{"formula": "SrEuMgWO6", "sg": "F-43m", "xc": "DFT-r2SCAN", "formation energy from the elements [eV/atom]": -3.00}
{"formula": "monoclinic SnSb7", "sg": "Pm", "xc": "r2SCAN+rVV10", "bulk modulus [GPa]": 38}
{"formula": "trigonal Zr8C3Sb2N3", "sg": "P-3m1", "xc": "DFT-r2SCAN", "maximum ρλ over the transport axes [×10⁻¹⁶ Ω m²]": 38.5}
{"formula": "tetragonal AgRbF3", "sg": "I4/mcm", "xc": "DFT-r2SCAN", "average QTAIM charge of Rb [e]": 0.92, "average QTAIM charge of Ag [e]": 1.21, "average QTAIM charge of F [e]": -0.71}
{"formula": "rhombohedral Ag4Sb3S8", "sg": "R-3m", "xc": "DFT-r2SCAN", "mean atomic volume [A^3/atom]": 22.5}
{"formula": "hexagonal In3Mg2Sr", "sg": "P6_3/mmc", "xc": "DFT-r2SCAN", "R at λ = 450 nm [%]": 76, "R at λ = 550 nm [%]": 77, "R at λ = 633 nm [%]": 78, "R at λ = 650 nm [%]": 78}
{"formula": "Pm-3m RuAl(110) on P63/m Nb3S4(10-10)", "xc": "r2SCAN+rVV10", "ideal work of separation [J/m2]": 2.05, "shortest interatomic distance across the interface [Å]": 2.47, "contact potential Vc [eV]": 1.20}
{"formula": "β-barium metaphosphate", "xc": "DFT-r2SCAN", "electron DOS mass mde [m₀]": 0.49, "conduction-band effective DOS at 300 K [per cm³]": 8.7e+18, "splitting between the lowest and second-lowest conduction bands [eV]": 0.62, "effective mass of a hole (m*h) [m₀]": 6.5, "hole DOS effective mass [m₀]": 7.3, "effective valence band density of states (300 K) [per cm³]": 5e+20}
{"formula": "Ag5AuZn6", "sg": "Cmmm", "xc": "DFT-r2SCAN", "Re(ε) at 633 nm": -11, "imaginary part of the dielectric constant at a wavelength of 633 nm": 4.9}
{"formula": "monoclinic AlY2TeSeBr5", "sg": "C2", "xc": "DFT-r2SCAN", "shear modulus of elasticity [GPa]": 5, "modulus of elasticity [GPa]": 13}
{"formula": "tetragonal Ir2SrBaN2", "sg": "P-4m2", "xc": "DFT-r2SCAN", "Re(ε) at 633 nm": -2.3, "imaginary part of the dielectric constant at a wavelength of 633 nm": 4.5}
{"formula": "orthorhombic Pd5CaP2", "sg": "Immm", "xc": "DFT-r2SCAN", "electronic DOS at the Fermi energy [per eV per atom]": 0.61}
{"formula": "tetragonal Pd2RuY3 (100)", "sg": "P4/mmm", "case": "terminated by a half-occupied layer of RuPd2 over 3 Y", "xc": "DFT-r2SCAN", "Δz of surface Ru (positive away from the slab center) [Å]": -0.54, "Δz of surface Pd (positive away from the slab center) [Å]": -0.24}
{"formula": "alpha-PdBi2", "sg": "C2/m", "xc": "DFT-r2SCAN", "bulk modulus [GPa]": 58}
{"formula": "rhombohedral Al3MnZr2", "sg": "R-3m", "xc": "DFT-r2SCAN", "Mn NQCC (absolute value) [MHz]": 6.11, "highest-frequency Mn NQR line [MHz]": 1.75, "Al-site Vzz [×10²¹ V/m²]": -1.76, "quadrupole asymmetry parameter for aluminum": 0.32, "Al NQCC (absolute value) [MHz]": 6.23, "highest-frequency Al NQR line [MHz]": 1.83}
{"formula": "wurtz-stannite MnCu2SiS4", "case": "300 K", "xc": "DFT-r2SCAN", "phonon frequency below which 50% of the heat is carried for a grain size of 100 nm [cm^-1]": 49, "phonon frequency below which 90% of the heat is carried for a grain size of 100 nm [cm^-1]": 86}
{"formula": "La6Ru2PdBr3", "sg": "C2/m", "xc": "r2SCAN+rVV10", "maximum ρλ over the transport axes [×10⁻¹⁶ Ω m²]": 294}
{"formula": "HfZr3Bi4", "sg": "Pmmn", "xc": "r2SCAN+rVV10", "maximum ρλ over the transport axes [×10⁻¹⁶ Ω m²]": 35.6}
{"formula": "CaC2", "sg": "I4/mmm", "case": "-3.6% biaxial strain in the (110) plane", "xc": "DFT-PBEsol", "remark": "without LO-TO splitting", "ω_max(Γ) [cm^-1]": 1902, "experiment": "unstrained CaC2 (I4/mmm): highest zone-centre phonon = 1858 cm⁻¹ (Raman)"}
{"formula": "3R-silver gallate", "case": "silicon-for-gallium substitution, in equilibrium with the competing phases the host would decompose into", "xc": "r2SCAN with HSE06 band edges", "remark": "further charges may be stable", "defect formation energy at mid-gap [eV]": 0.89}
{"formula": "tetragonal SnSc2Y", "sg": "P4/mmm", "xc": "DFT-r2SCAN", "electron occupation of the 4d subshell per yttrium atom": 2.3, "occupied Y 4d band centre relative to EF [eV]": -1.60, "electron occupation of the 3d subshell per scandium atom": 1.8, "occupied Sc 3d band centre relative to EF [eV]": -1.17, "electron occupation of the 5s subshell per tin atom": 1.4, "occupied Sn 5s band centre relative to EF [eV]": -7.78}
{"formula": "tetragonal Al2Ni9W", "sg": "P4/mmm", "xc": "DFT-r2SCAN", "calculated energy gap [eV]": 0.00}
{"formula": "TaRh3", "sg": "I4/mmm", "xc": "HSEsol", "calculated energy gap [eV]": 0.00}
{"formula": "tetragonal Zn4AgPt3Sr2", "sg": "P-4m2", "xc": "DFT-r2SCAN", "CIELAB lightness L*": 83, "a* coordinate in CIELAB color space": -1, "CIELAB b*": 10, "chroma C*": 10}